First-principles data

1. CuPd (R-3m), at 6 GPa: LDA volume 12.3 Å³/atom [expt.: CuPd (Pm-3m) at ambient pressure: volume 13.34 Å³/atom (diffraction)]
2. Cs2PtF6 (Fm-3m): PBEsol volume 20.0 Å³/atom
3. CoRhWMo (Pmmm), superlattice, 2/2 stacking: r2SCAN volume 13.7 Å³/atom
4. InZn (P2_1/m): r2SCAN volume 20.8 Å³/atom